Calculated properties

At the SOGGA level, monoclinic intermetallic Au4CuIn in C2/m (using the Au4AgIn cell parameters) shows a mean density of states in a window of roughly ±0.2 eV centred on EF of 0.340 states/eV per atom. At the r²SCAN level, the 119Sn Mössbauer spectrum of tetragonal intermetallic Mg2Ga2Sn in P4/mbm shows a chemical isomer shift of tin relative to SnO2 or CaSnO3 of 2.61 mm/s, a quadrupolar splitting for Sn of 0.37 mm/s, a main component Vzz of the EFG tensor at Sn of -4.45 ×10²¹ V/m² and a Sn quadrupolar asymmetry parameter ηQ of 0.00. At the r²SCAN level, tetragonal intermetallic ScZrCu4Al2 in P4/mmm shows a first-neighbor distance r(Cu–Al) of 2.66 Å, a first-neighbor distance r(Sc–Cu) of 2.66 Å and a first-neighbor distance r(Zr–Cu) of 2.69 Å. At the r²SCAN+U level, monoclinic Ba4MgPu3O12 (barium magnesium plutonium oxide) in C2/m shows a first-neighbor distance r(Pu–O) of 2.08 Å, a first-neighbor distance r(Mg–O) of 2.17 Å and a first-neighbor distance r(Ba–O) of 2.80 Å. According to r²SCAN+U, rhombohedral Sr4CoO6 (strontium cobalt oxide) in R-3c has a site-projected magnetic moment of Co of 1.18 Bohr magnetons and a site-projected magnetic moment of O of -0.04 Bohr magnetons. At the r²SCAN level, tetragonal NiGe (nickel germanide) in P4/nmm (under biaxial strain of -4.5% in the (110) plane, other dimensions fixed) shows a lowest zone-centre optic mode frequency (negative when imaginary) of 124.2 cm⁻¹. At the r²SCAN+rVV10 level, a self-trapped hole in 1T-titanium disulfide (remark: no self-trapped carrier was found) shows a trapping energy E_trap of 0.00 eV. At the r²SCAN level, cubic Ni21InB20 (nickel indium boride) in Pm-3m shows a main component Vzz of the EFG tensor at In of 0.00 ×10²¹ V/m². According to HSE06, Sr2HfNbO6 in Fm-3m has a calculated band gap of 0.00 eV. According to r²SCAN+rVV10, an orthorhombic LaRh(010)/NaCl-type PaN(100) stack has a work of separation per unit area of 1.60 J/m2, a d_min (film–substrate) of 2.03 Å and a work function of LaRh minus that of PaN of 0.04 eV. According to MS-PBEl, rhombohedral Cd3Be2Se3Te2 in R3m (external pressure of 4 GPa) has a calculated band gap of 0.00 eV. According to HSE06, orthorhombic GaAlBAs3 in C2221 has a calculated band gap of 1.75 eV. At the HSEsol level, betaII-lithium orthovanadate shows a calculated smallest direct band-gap energy Eg,dir of 5.98 eV, a density of 2.75 g/cm3 and a decomposition energy (negative if stable) of -149 meV atom⁻¹. As measured, Li3VO4 (Pmn21) has an optical gap of 3.87 eV (single crystal, UV-visible transmission edge). According to r²SCAN, orthorhombic K2SrOsO5 (potassium strontium osmium oxide) in Immm has an n-type DOS effective mass of 1.7 mₑ, an effective density of states in the conduction band at 300 K of 5.5e+19 cm^-3, an energy separation to the next conduction band of the same spin of 0.81 eV, a hole mass of 5.0 mₑ, a hole DOS mass mdh of 7.6 mₑ and an effective density of states in the valence band at 300 K of 5.3e+20 cm^-3. According to r²SCAN+rVV10, orthorhombic CsRbInSb2 (cesium rubidium indium antimonide) in Cmcm has a LTC in the direction of easiest heat flow at 300 K from the phonon Boltzmann equation at the r2SCAN level of 0.54 W/(m K). At the r²SCAN+rVV10 level, Na2HgIn2I6 in P-1 shows a cell volume per atom of 45.0 A^3/atom.